compound  space group  observed  method  result
Ti4C  R-3m, #166  -  r2SCAN  energy above the hull (EAH) 80 meV atom⁻¹; cohesive energy (E_coh) 5.64 eV/atom; density of states at the Fermi level 0.83 per eV per atom; unrenormalized Sommerfeld coefficient γ_0 9.80 mJ/(mol K²); calculated density 4.48 g/cm^3
Hf11N12  P-1, #2  -  r2SCAN  energy above the hull (EAH) 0.0 meV atom⁻¹; cohesive energy (E_coh) 7.45 eV/atom; density of states at the Fermi level 0.22 per eV per atom; unrenormalized Sommerfeld coefficient γ_0 12.2 mJ/(mol K²); calculated density 12.87 g/cm^3; formation energy per atom including spin-orbit coupling -1.906 eV/atom
ThPuBr5  P21/m  -  r²SCAN+rVV10  energy above the hull (EAH) 39 meV atom⁻¹; cohesive energy (E_coh) 4.31 eV/atom; density of states at the Fermi level 0.51 per eV per atom; unrenormalized Sommerfeld coefficient γ_0 8.47 mJ/(mol K²); calculated density 6.93 g/cm^3; formation energy per atom including spin-orbit coupling -1.782 eV/atom
CaPtAuGe2  P4/nmm, #129  -  r2SCAN  energy above the hull (EAH) 4 meV atom⁻¹; cohesive energy (E_coh) 4.46 eV/atom; density of states at the Fermi level 0.39 per eV per atom; unrenormalized Sommerfeld coefficient γ_0 4.55 mJ/(mol K²); calculated density 9.79 g/cm^3; formation energy per atom including spin-orbit coupling -0.670 eV/atom
Sr2Cu2SbP  P-6m2  -  r2SCAN  energy above the hull (EAH) 52 meV atom⁻¹; cohesive energy (E_coh) 3.73 eV/atom; density of states at the Fermi level 0.10 per eV per atom; unrenormalized Sommerfeld coefficient γ_0 1.50 mJ/(mol K²); calculated density 5.36 g/cm^3; formation energy per atom including spin-orbit coupling -0.845 eV/atom
LaZnGa  P63/mmc, #194  -  r2SCAN  energy above the hull (EAH) 24 meV atom⁻¹; cohesive energy (E_coh) 3.35 eV/atom; density of states at the Fermi level 0.39 per eV per atom; unrenormalized Sommerfeld coefficient γ_0 2.73 mJ/(mol K²); calculated density 6.47 g/cm^3
Mg2FeRuAs2  C2/m, #12  -  r2SCAN  energy above the hull (EAH) 147 meV atom⁻¹; cohesive energy (E_coh) 3.72 eV/atom; density of states at the Fermi level 0.45 per eV per atom; unrenormalized Sommerfeld coefficient γ_0 6.36 mJ/(mol K²); calculated density 5.92 g/cm^3
AgNb4S8  R3m, #160  -  r²SCAN+rVV10  energy above the hull (EAH) 8 meV atom⁻¹; cohesive energy (E_coh) 5.36 eV/atom; density of states at the Fermi level 0.43 per eV per atom; unrenormalized Sommerfeld coefficient γ_0 13.0 mJ/(mol K²); calculated density 4.93 g/cm^3
Mn2Fe  P-62m  -  r2SCAN  energy above the hull (EAH) 151 meV atom⁻¹; cohesive energy (E_coh) 3.56 eV/atom; density of states at the Fermi level 0.36 per eV per atom; unrenormalized Sommerfeld coefficient γ_0 2.55 mJ/(mol K²); calculated density 6.59 g/cm^3
Mg5Rh3  Cmmm  -  r2SCAN  energy above the hull (EAH) 28 meV atom⁻¹; cohesive energy (E_coh) 3.52 eV/atom; density of states at the Fermi level 0.22 per eV per atom; unrenormalized Sommerfeld coefficient γ_0 4.08 mJ/(mol K²); calculated density 5.66 g/cm^3
Nb2V3Ni  R-3m  -  r2SCAN  energy above the hull (EAH) 42 meV atom⁻¹; cohesive energy (E_coh) 5.36 eV/atom; density of states at the Fermi level 1.09 per eV per atom; unrenormalized Sommerfeld coefficient γ_0 15.42 mJ/(mol K²); calculated density 7.60 g/cm^3
TaMn2  Fd-3m, #227  TaMn2 (P63/mmc): formation enthalpy -43 kJ/mol, or -0.15 eV per atom (by direct synthesis calorimetry)  r2SCAN  energy above the hull (EAH) 42 meV atom⁻¹; cohesive energy (E_coh) 4.86 eV/atom; density of states at the Fermi level 0.87 per eV per atom; unrenormalized Sommerfeld coefficient γ_0 6.15 mJ/(mol K²); calculated density 11.68 g/cm^3; formation energy per atom including spin-orbit coupling -0.059 eV/atom
Mg5Pt10Si16  F-43m, #216  -  r2SCAN  energy above the hull (EAH) 0.0 meV atom⁻¹; cohesive energy (E_coh) 5.14 eV/atom; density of states at the Fermi level 0.17 per eV per atom; unrenormalized Sommerfeld coefficient γ_0 12.4 mJ/(mol K²); calculated density 8.36 g/cm^3; formation energy per atom including spin-orbit coupling -0.608 eV/atom
Y2PdPt3Ga2  P3m1, #156  -  r2SCAN  energy above the hull (EAH) 14 meV atom⁻¹; cohesive energy (E_coh) 5.48 eV/atom; density of states at the Fermi level 0.48 per eV per atom; unrenormalized Sommerfeld coefficient γ_0 9.12 mJ/(mol K²); calculated density 11.23 g/cm^3; formation energy per atom including spin-orbit coupling -1.069 eV/atom
SrLaPt2Ga2  P-3m1, #164  -  r2SCAN  energy above the hull (EAH) 19 meV atom⁻¹; cohesive energy (E_coh) 4.80 eV/atom; density of states at the Fermi level 0.58 per eV per atom; unrenormalized Sommerfeld coefficient γ_0 8.28 mJ/(mol K²); calculated density 8.90 g/cm^3; formation energy per atom including spin-orbit coupling -0.989 eV/atom
Hf2NbB6  P6/mmm, #191  -  r2SCAN  energy above the hull (EAH) 5 meV atom⁻¹; cohesive energy (E_coh) 7.22 eV/atom; density of states at the Fermi level 0.20 per eV per atom; unrenormalized Sommerfeld coefficient γ_0 4.32 mJ/(mol K²); calculated density 9.84 g/cm^3; formation energy per atom including spin-orbit coupling -0.961 eV/atom
Sr2Pd4InAs3  P-4m2  -  r2SCAN  energy above the hull (EAH) 76 meV atom⁻¹; cohesive energy (E_coh) 3.90 eV/atom; density of states at the Fermi level 0.54 per eV per atom; unrenormalized Sommerfeld coefficient γ_0 12.7 mJ/(mol K²); calculated density 7.59 g/cm^3
Ho2Ni2In  P4/mbm, #127  -  r2SCAN  energy above the hull (EAH) 29 meV atom⁻¹; density of states at the Fermi level 0.57 per eV per atom; unrenormalized Sommerfeld coefficient γ_0 6.75 mJ/(mol K²); calculated density 9.68 g/cm^3
TaV6W5  Immm  -  r2SCAN  energy above the hull (EAH) 54 meV atom⁻¹; cohesive energy (E_coh) 6.38 eV/atom; density of states at the Fermi level 0.98 per eV per atom; unrenormalized Sommerfeld coefficient γ_0 27.7 mJ/(mol K²); calculated density 13.32 g/cm^3; formation energy per atom including spin-orbit coupling -0.050 eV/atom
ScNi2Cu  P4/mmm, #123  -  r2SCAN  energy above the hull (EAH) 50 meV atom⁻¹; cohesive energy (E_coh) 4.62 eV/atom; density of states at the Fermi level 0.29 per eV per atom; unrenormalized Sommerfeld coefficient γ_0 2.72 mJ/(mol K²); calculated density 7.36 g/cm^3
CaY2Rh9  R-3m, #166  -  r2SCAN  energy above the hull (EAH) 14 meV atom⁻¹; cohesive energy (E_coh) 5.44 eV/atom; density of states at the Fermi level 0.98 per eV per atom; unrenormalized Sommerfeld coefficient γ_0 27.6 mJ/(mol K²); calculated density 9.23 g/cm^3
Y2Zn16Si  R3m, #160  -  r2SCAN  energy above the hull (EAH) 33 meV atom⁻¹; cohesive energy (E_coh) 2.17 eV/atom; density of states at the Fermi level 0.22 per eV per atom; unrenormalized Sommerfeld coefficient γ_0 9.9 mJ/(mol K²); calculated density 7.06 g/cm^3
V14MoRu  P4/mmm  -  r2SCAN  energy above the hull (EAH) 13 meV atom⁻¹; cohesive energy (E_coh) 4.95 eV/atom; density of states at the Fermi level 1.32 per eV per atom; unrenormalized Sommerfeld coefficient γ_0 49.9 mJ/(mol K²); calculated density 7.06 g/cm^3
Sc3Ni2RuGa3  P-62m, #189  -  r2SCAN  energy above the hull (EAH) 27 meV atom⁻¹; cohesive energy (E_coh) 4.67 eV/atom; density of states at the Fermi level 0.58 per eV per atom; unrenormalized Sommerfeld coefficient γ_0 12.42 mJ/(mol K²); calculated density 6.60 g/cm^3
IrIn2  Fddd  -  r2SCAN  energy above the hull (EAH) 29 meV atom⁻¹; cohesive energy (E_coh) 4.23 eV/atom; density of states at the Fermi level 0.49 per eV per atom; unrenormalized Sommerfeld coefficient γ_0 3.48 mJ/(mol K²); calculated density 11.69 g/cm^3; formation energy per atom including spin-orbit coupling -0.241 eV/atom
Sc3Mg3Pt2Au  P-62m, #189  -  r2SCAN  energy above the hull (EAH) 28 meV atom⁻¹; cohesive energy (E_coh) 4.38 eV/atom; density of states at the Fermi level 0.84 per eV per atom; unrenormalized Sommerfeld coefficient γ_0 17.91 mJ/(mol K²); calculated density 7.62 g/cm^3; formation energy per atom including spin-orbit coupling -0.834 eV/atom
La2Pt2Bi  P4/mbm, #127  -  r²SCAN+rVV10  energy above the hull (EAH) 34 meV atom⁻¹; cohesive energy (E_coh) 5.83 eV/atom; density of states at the Fermi level 0.51 per eV per atom; unrenormalized Sommerfeld coefficient γ_0 6.05 mJ/(mol K²); calculated density 11.6 g/cm^3; formation energy per atom including spin-orbit coupling -1.131 eV/atom
La4As2Cl3  P-3m1  -  r²SCAN+rVV10  energy above the hull (EAH) 4 meV atom⁻¹; cohesive energy (E_coh) 5.15 eV/atom; density of states at the Fermi level 0.47 per eV per atom; unrenormalized Sommerfeld coefficient γ_0 9.99 mJ/(mol K²); calculated density 5.24 g/cm^3
La7Sn  Fm-3m, #225  -  r2SCAN  energy above the hull (EAH) 56 meV atom⁻¹; cohesive energy (E_coh) 4.07 eV/atom; density of states at the Fermi level 1.22 per eV per atom; unrenormalized Sommerfeld coefficient γ_0 23.12 mJ/(mol K²); calculated density 6.69 g/cm^3; formation energy per atom including spin-orbit coupling -0.221 eV/atom
Fe2Pd6Al  Fmmm, #69  -  r2SCAN  energy above the hull (EAH) 20 meV atom⁻¹; cohesive energy (E_coh) 4.53 eV/atom; density of states at the Fermi level 0.47 per eV per atom; unrenormalized Sommerfeld coefficient γ_0 9.99 mJ/(mol K²); calculated density 10 g/cm^3
ScMgHf2N  P4/mmm  -  r2SCAN  energy above the hull (EAH) 110 meV atom⁻¹; cohesive energy (E_coh) 5.42 eV/atom; density of states at the Fermi level 0.45 per eV per atom; unrenormalized Sommerfeld coefficient γ_0 5.35 mJ/(mol K²); calculated density 8.23 g/cm^3; formation energy per atom including spin-orbit coupling -0.774 eV/atom
Y2NiSb  Amm2  -  r2SCAN  energy above the hull (EAH) 89 meV atom⁻¹; cohesive energy (E_coh) 4.66 eV/atom; density of states at the Fermi level 0.54 per eV per atom; unrenormalized Sommerfeld coefficient γ_0 5.12 mJ/(mol K²); calculated density 6.22 g/cm^3; formation energy per atom including spin-orbit coupling -0.798 eV/atom